{"formula": "Zr2Ni2Sn", "sg": "P4/mbm", "xc": "r2SCAN", "theoretical band gap with SOC [eV]": 0.00}
{"formula": "ScAsS", "sg": "P4/nmm, tetragonal", "xc": "PBEsol", "remark": "without LO-TO splitting", "highest phonon wavenumber at q = 0 (without LO–TO splitting) [1/cm]": 282}
{"formula": "B₆O(10-11) (R-3m)/MgSe(100) (Fm-3m) stack", "xc": "r2SCAN+rVV10 with HSE06 band edges", "Ev(film) - Ev(substrate) [eV]": 0.788, "Ec(film) - Ec(substrate) [eV]": 1.05}
{"formula": "SrMgSn", "sg": "P4/nmm", "xc": "r2SCAN", "atomic volume [Å3/atom]": 30.3, "observed": "SrMgSn (Pnma): volume = 29.35 Å³/atom (diffraction)"}
{"formula": "Ga₅Mn₂Nb", "sg": "I4/mmm, tetragonal", "xc": "r2SCAN", "EFG tensor eigenvalue Vzz for Nb [×10²¹ V/m²]": -2.47, "EFG asymmetry parameter η at the Nb site": 0.00, "Nb quadrupolar coupling magnitude [MHz]": 19.1, "highest Nb NQR frequency [MHz]": 3.19, "EFG tensor eigenvalue Vzz for Mn [×10²¹ V/m²]": 5.25, "EFG asymmetry parameter η at the Mn site": 0.00}
{"formula": "AgCsCl₃", "sg": "I4/mmm, tetragonal", "case": "n-type carriers", "xc": "r2SCAN + SOC", "remark": "The undoped crystal's own electrons and holes change the coefficient by 10 μV/K or more up to 10²¹ per cm³ at 300 K, up to 10²¹ at 600 K and up to 10²¹ at 900 K, and the second set's often at heavier doping and lower temperature too. Those values hang on the overlap, and on giving electrons and holes the same relaxation time. r2SCAN can close a real gap. HSE06 gives these bands no gap", "maximum power factor divided by relaxation time at room temperature [×10¹⁰ W/(m K² s)]": 1.7, "maximum power factor divided by relaxation time at 600 K [×10¹⁰ W/(m K² s)]": 3.0, "maximum power factor divided by relaxation time at 900 K [×10¹⁰ W/(m K² s)]": 2.8}
{"formula": "Sc5ZrIn4", "sg": "P4/mmm", "xc": "r2SCAN", "average atomic basin volume of scandium from Bader analysis [Å3]": 14.1, "average atomic basin volume of zirconium from Bader analysis [Å3]": 32.0, "average atomic basin volume of indium from Bader analysis [Å3]": 30.9}
{"formula": "CaMgSn", "sg": "Pnma", "xc": "r2SCAN", "crystal density [g/cm^3]": 3.76, "decomposition energy (negative if stable) [meV per atom]": -89, "atomisation energy per atom [eV atom⁻¹]": 3.00, "DOS(EF) [per eV per atom]": 0.04}
{"formula": "Sr4SbSe2Cl", "sg": "I4/mmm", "xc": "r2SCAN+rVV10", "electron eff. mass (ab plane) [m_0]": 0.38, "electron effective mass along c [m_0]": 0.42}
{"formula": "PbBF₄Br", "sg": "C2/m, monoclinic", "xc": "r2SCAN + SOC", "valence-band spin splitting [meV]": 0.00, "VB spin-splitting coefficient α [eV Å]": 0.00, "conduction band spin-splitting energy [meV]": 0.00, "spin-splitting coefficient αCB [eV Å]": 0.00}
{"formula": "ZnPtY", "sg": "Pnma, orthorhombic", "case": "(001) face, terminated by Zn over Pt", "xc": "r2SCAN", "isotropic surface stress f (tensile positive) [N/m]": 0.6}
{"formula": "Pt₃Co", "case": "film with its surfaces parallel to the (111) planes, slab thickness of about 11 Å", "xc": "r2SCAN", "electronic density of states near the Fermi level (within about 0.2 eV) [states/eV per atom]": 0.791, "spin polarization near the Fermi level [%]": -11.73, "maximum spin magnetic moment on a single atom [μ_B]": 2.292}
{"formula": "ReBi₃BaNaKO₁₃", "sg": "P-3, trigonal", "case": "(0001) face, atoms: as cut", "xc": "HSE06, as a correction to r2SCAN+rVV10", "surface HSE06 ionisation potential (IP) [eV]": 9.86, "surface HSE06 electron affinity [eV]": 7.16}
{"formula": "chalcopyrite zinc germanium dinitride", "xc": "r2SCAN", "K0 [GPa]": 187}
{"formula": "CdHgSeTe", "sg": "Fmm2, orthorhombic", "xc": "Stillinger-Weber (force field)", "shear modulus (VRH average) [GPa]": 20.08, "modulus of elasticity (Hill average) [GPa]": 52.74, "highest Γ-point phonon frequency of the simulation cell [1/cm]": 232.1, "ΔE relative to the P-4m2 configuration [meV per atom]": -1.967, "VRH Poisson's ratio": 0.313, "longitudinal sound velocity vl (polycrystalline) [km s⁻¹]": 3.246}
{"formula": "PdIr₂Ni", "sg": "R-3m, rhombohedral", "xc": "r2SCAN", "size of the spin moment per nickel atom with spin-orbit interaction included [μ_B]": 0.57, "net spin moment μS from a spin-orbit calculation [μB per formula unit]": 0.62}